Calculated properties

We ran DFT (PBE) on the osmium gallium boride Os3Ga2B2 [Cmmm, No. 65] and found that its V/N is 12.1 Å3/atom. When intermetallic Y2Cu2In [P4/mbm, No. 127] is calculated with DFT (r2SCAN), the net spin moment is 0.00 μ_B/atom. When the ruthenium iridium beryllium oxide RuIrBeO [P3m1, No. 156] is calculated with DFT (r2SCAN), the net spin moment is 0.00 μ_B/atom. When cubic perovskite strontium metasilicate is calculated with hybrid DFT (HSE06), the enthalpy of formation is -2.82 eV/atom. When SrSiO3 (C2/c) is measured, the formation enthalpy is -1633.9 kJ/mol (298 K). We ran r2SCAN+U+rVV10 on Ca2NiO2Cl2 [I4/mmm, No. 139] and found that its density is 3.63 g/cm3 and its energy relative to competing phases is 51 meV atom⁻¹. We ran DFT (r2SCAN) on intermetallic LuMgCu [P-62m, No. 189] (treated as non-magnetic) and found that its G-modulus is 24 GPa and its elastic modulus is 65 GPa. We ran DFT (r2SCAN) on D022 TaPd3 and found that its density is 13.68 g/cm3, its energy relative to competing phases is -52 meV atom⁻¹, its E_coh per atom is 5.52 eV/atom and its density of states at the Fermi level is 0.33 per eV per atom. We ran DFT (PBEsol) on hexagonal sodium phosphide and found that its unit cell dimension a is 4.915 Å, its cell parameter along the c axis is 8.750 Å, its density is 1.813 g/cm3, its mean nearest-neighbor separation is 2.861 Å, its minimum first-shell distance around Na is 2.838 Å and its longest Na–neighbour distance in the first coordination sphere is 3.206 Å. When it is measured, a = 4.99, c = 8.82 Å (DO18) and the density is 1.74 g/cm³. When CsYMgSe3 [Cmcm] is calculated with the study of doping limits (r2SCAN, against HSE06's band edges), the E_F − E_V at the p-type doping limit is 0.16 eV and the upper limit of the Fermi level under n-type doping, measured down from the CBM is 0.09 eV. When Hg5O [R-3m] is calculated with a learned potential, harmonic, on a structure that the potential relaxed and DFT didn't, the lowest Γ-point optical phonon frequency from a machine-learned potential (negative if imaginary) is -10 cm^-1, the MLIP highest zone-center phonon frequency without the non-analytical correction is 270 cm^-1, the MLIP-predicted frequency of the softest cell-doubling mode (negative for an unstable mode) is -6 cm^-1, the imaginary soft-mode frequency from an ML potential (most negative value, 0 if none) is -10 cm^-1 and the maximum phonon frequency (machine-learning potential) is 296 cm^-1. We ran DFT (PBE) on B1 yttrium arsenide and found that its V/N is 24.7 Å3/atom. In experiments on YAs (Fm-3m), the volume is 24.21 Å³/atom (diffraction). We ran DFT (PBEsol) on Na4GeO4 [P-43m] and found that its density is 3.20 g/cm3. When PTeCl9 [Ima2, No. 46] is calculated with r2SCAN+D4, the density is 2.56 g/cm3 and the energy relative to competing phases is -35 meV atom⁻¹. When In3AsSe3 [Amm2] (gap: HSE06, wavelength: 589, thickness: 500) is calculated with r2SCAN with independent particles and HSE06's gap, the ion-clamped dielectric constant within the independent-particle approximation (IPA) is 7.39. When MgTe [F-43m] is calculated with DFT (r2SCAN), the V/N is 33.8 Å3/atom. In experiments on MgTe (P63mc), the volume is 33.00 Å³/atom (diffraction). When Ca4FeO5 [R-3m] (element: Fe) is calculated with PBEsol+U+V, the mean linear-response U is 6.63 eV, the average intersite interaction V with the ligands from linear-response theory is 0.64 eV and the d character of the VBM (PBEsol+U+V) is 21 %.